Simulation summary

the lanthanum cobalt oxide La$_{4}$CoO$_{8}$ (space group #65) was studied in r2SCAN+U, where its atomic volume equals 14 Å³ per atom.
Experimentally, unstrained GaAs (F-43m) has a volume of 22.59 Å³/atom (diffraction). Within PBE, zinc-blende GaAs (space group F-43m) (-1.2% biaxial strain in the (001) plane) is found to have an atomic volume of 24 Å³ per atom.
Within PET-OMat-S (machine-learned potential), TiSiC$_{2}$ (space group #160) (+2% uniaxial strain along [1-100]) is found to have an atomic volume of 12 Å³ per atom.
Within r2SCAN+D4, As$_{4}$S$_{7}$ (space group #1) is found to have an atomic volume of 30 Å³ per atom.
Within LDA, SrAgTeF (space group #129) is found to have an atomic volume of 21 Å³ per atom.
Within PBEsol, matlockite-type SrFBr (space group P4/nmm) is found to have an atomic volume of 21 Å³ per atom.
Experimentally, ZnO (P63mc) has a volume of 11.90 Å³/atom (293 K, diffraction). ZnO (space group F-43m) was studied in PBE+D3, where its atomic volume equals 12 Å³ per atom.
Within r2SCAN, the lutetium indium oxide LuInO$_{3}$ (space group #167) is found to have an atomic volume of 14 Å³ per atom.
In experiments on Rb2NbF6 (P-3m1), the volume is 17.03 Å³/atom (293 K, diffraction). Within PBE, Rb2NbF6 (space group P-3m1) is found to have an atomic volume of 18 Å³ per atom.
NdBi2AuO4 (space group P4/mmm) was studied in r2SCAN, where its atomic volume equals 18 Å³ per atom.
the lithium aluminum sulfide Li$_{5}$AlS$_{4}$ (space group #121) was studied in PBE, where its atomic volume equals 17 Å³ per atom.
Ni2Ga (space group P63/mmc) was studied in PBE, where its atomic volume equals 12 Å³ per atom.
Within LDA, PbSiP2 (space group P3m1) (at 4 GPa) is found to have an atomic volume of 23 Å³ per atom.
Within r2SCAN, the iron silicide Fe$_{3}$Si$_{2}$ (space group #62) is found to have an atomic volume of 12 Å³ per atom.
the strontium yttrium copper oxide Sr$_{2}$YCu$_{3}$O$_{7}$ (space group #47) was studied in r2SCAN, where its atomic volume equals 12 Å³ per atom.
Within r2SCAN, the rubidium lanthanum titanium oxide RbLaTiO$_{4}$ (space group #129) is found to have an atomic volume of 15 Å³ per atom.
In the lab, In (I4/mmm) shows a volume of 26.02 Å³/atom (diffraction). Within PBE+D3(BJ), In (space group #139) is found to have an atomic volume of 26 Å³ per atom.
the manganese vanadium selenide MnVSe$_{2}$ (space group #58) was studied in r2SCAN, where its atomic volume equals 19 Å³ per atom.
TaRuRhCu (space group P4mm) was studied in WC, where its atomic volume equals 14 Å³ per atom.
Within r2SCAN, CaHf(BO$_{3}$)$_{2}$ (space group #176) is found to have an atomic volume of 11 Å³ per atom.
the lanthanum indium bromide La$_{2}$In$_{2}$Br (space group #194) was studied in r2SCAN+rVV10, where its atomic volume equals 30 Å³ per atom.
Within LDA, HfAu$_{2}$Ga intermetallic (space group #225) is found to have an atomic volume of 17 Å³ per atom.
Hf$_{3}$GeO$_{8}$ (space group #121) was studied in r2SCAN+rVV10, where its atomic volume equals 11 Å³ per atom.
Within r2SCAN+rVV10, the thallium bismuth bromide Tl$_{3}$BiBr$_{6}$ (space group #84) is found to have an atomic volume of 33 Å³ per atom.